At the r²SCAN+rVV10 and r²SCAN level, MgHg2CdSe4 (space group I-42m) shows an average electronic contribution to the dielectric constant of 7.71.
At the r2SCAN level, Ge on Zr's site next to Sr on Zr's site in monoclinic ZrO2 (space group P21/c) shows a ΔE relative to the closest pair (lowest found, q = -2, d = 4.56 Å) of 0.67 eV.
According to r2SCAN, Ca3Sn (space group Pm-3m) has a bulk modulus B_0 of 32 GPa.
At the HISS+SOC level, HfNiCuIn (space group F-43m) (-3% biaxial strain in the (001) plane, other dimensions held) shows a N(E) within ~0.2 eV of E_F of 0.257 states/eV per atom, a mean Fermi speed of 6.152 10⁵ m/s, a strain energy of 30.97 meV per atom and a mean in-plane stress σ_∥ (positive = tensile) of -11.47 GPa.
At the r2SCAN level, La3RhSn (space group Amm2) shows a DOS at the Fermi level of 0.53 per eV per atom.
At the HSE06+SOC level, In0.5Al0.5As/Al0.5Ga0.5As0.5Sb0.5 on InP(001) shows a band offset VBM(first layer) − VBM(second layer) of -0.456 eV, a computed energy gap of the first layer of 1.429 eV and a computed energy gap of the second layer of 1.462 eV.
At the r2SCAN level, the (010) face of Ti3InN (space group Cmmm) (terminated by 2 Ti over Ti) shows a workfunction of 4.0 eV.
According to r2SCAN, LaCoBN (space group P4/nmm) has a ⟨ε_2^inter⟩ (800–2500 nm) of 14.
At the r2SCAN level, NiAs-type MnSe shows a first moment of the normalized manganese partial phonon density of states of 129 cm-1 and a first moment of the normalized selenium partial phonon density of states of 138 cm-1.
According to HSEsol, of the electrons alone, at long wavelengths, Mg2Cd2TeS3 (space group C2) has a n_max − n_min of 0.010 and a refractive index of 2.213.
At the r²SCAN with HSE06 band edges level, selenium substituting for oxygen in ZnInGaO4 (space group R3m) (Wyckoff 3a (0, 0, 0.36), at the chemical potential limit that most favors the defect) (remark: further charges may be stable) shows a midgap formation energy of 2.10 eV.
According to r²SCAN+SOC, BaCaPb (space group Pnma) (remark: The undoped crystal's own electrons and holes change the coefficient by 10 μV/K or more up to 10¹⁹ per cm³ at 600 K and up to 10²⁰ at 900 K, and the second set's often at heavier doping and lower temperature too. Those values, of which some even have their sign reversed, hang on the gap, and on giving electrons and holes the same relaxation time. r2SCAN usually makes a gap too narrow) has a σ/τ at zero doping and T = 300 K of 0.0063 ×10¹⁸ per Ω m s, a σ/τ at zero doping and T = 600 K of 0.32 ×10¹⁸ per Ω m s and a σ/τ at zero doping and T = 900 K of 1.3 ×10¹⁸ per Ω m s.
At the r²SCAN+U level, Bi2FeTiO6 (space group P21/c) shows an energy above the convex hull of 49 meV per atom, a density of 8.31 g/cm³ and a spin-orbit-corrected formation energy per atom of -1.861 eV per atom.
At the PET-MAD-S 1.6 (machine-learned potential) level, HfZr3Ga4Sb4 (space group I4mm) shows a lowest zone-center optical phonon frequency (negative if imaginary) of 69.61 cm-1.
According to r²SCAN+rVV10 shifted to the HSE06 gap, Rb2MgTe2 (space group Ibam) has a refractive index at 589 nm for light polarized along a of 2.15, a refractive index n along [010] at λ = 589 nm of 2.15 and a refractive index for 589 nm light polarised parallel to the c-axis of 2.20.
At the PBEsol level, Heusler MnFe2Si shows a lattice parameter a of 5.543 Å, a density of 7.594 g/cm³, a mean nearest-neighbor separation of 2.400 Å, a minimum distance from Mn to its nearest neighbors of 2.400 Å and a largest Mn–ligand distance in the first coordination shell of 2.400 Å. Experiment gives it a = 5.664 Å (L2_1 full Heusler, 300 K, powder XRD).